First-principles data

At the DFT-r2SCAN level, SnSi3 (space group Cm) shows a unit-cell edge length a of 13.38 Å, a b-axis lattice constant of 4.037 Å, a cell length c of 7.029 Å, a density of 3.603 g cm⁻³, an average nearest-neighbor distance ⟨d_NN⟩ of 2.415 Å and a β (conventional cell) of 99.80 degrees.
According to HSE06+D3, Ga2SeS (space group Cm) (-3% uniaxial strain along [100]) has a unit-cell edge length a of 9.642 Å, a b-axis lattice constant of 3.700 Å, a cell length c of 5.823 Å, a density of 4.142 g cm⁻³, an average nearest-neighbor distance ⟨d_NN⟩ of 2.376 Å and a minimum first-shell coordination distance d_min of S of 2.347 Å.
According to DFT-HSE06, CaZn2O3 (space group #71) (under 20 GPa pressure) has a unit-cell edge length a of 2.987 Å, a b-axis lattice constant of 4.069 Å, a cell length c of 10.14 Å, a density of 5.898 g cm⁻³, an average nearest-neighbor distance ⟨d_NN⟩ of 2.007 Å and a minimum first-shell coordination distance d_min of O of 1.891 Å.
At the rev-vdW-DF2 level, LiTlCl4 (space group #12) shows a unit-cell edge length a of 13.13 Å, a b-axis lattice constant of 3.873 Å, a cell length c of 6.387 Å, a density of 4.074 g cm⁻³, an average nearest-neighbor distance ⟨d_NN⟩ of 2.525 Å and a β (conventional cell) of 117.6 degrees.
At the DFT-PBEsol level, NiCo4Ge2 (space group R-3m) shows a unit-cell edge length a of 3.872 Å, a cell length c of 18.99 Å, a density of 8.885 g cm⁻³, an average nearest-neighbor distance ⟨d_NN⟩ of 2.340 Å, a minimum first-shell coordination distance d_min of Co of 2.317 Å and a longest center-to-vertex distance in the Co coordination polyhedron of 2.743 Å.
According to DFT-PBEsol, ordered Ba0.75Sr0.25GaSi (space group #187) (remark: doubtful) has a unit-cell edge length a of 8.404 Å, a minimum first-shell coordination distance d_min of Ga of 2.416 Å and a longest center-to-vertex distance in the Ga coordination polyhedron of 2.438 Å.
According to r2SCAN+D4, cristobalite-type BPO4 (space group #82) has a unit-cell edge length a of 4.320 Å and a cell length c of 6.654 Å. In experiments on it, a = 4.34, c = 6.65 Å (tetragonal, grown by chemical transport).
At the vdW-DF-cx level, Heusler Pd2HfAl (space group Fm-3m) shows a unit-cell edge length a of 6.361 Å. Experiment gives Pd2HfAl (Fm-3m) a = 6.367 Å (295 K, powder X-ray diffraction).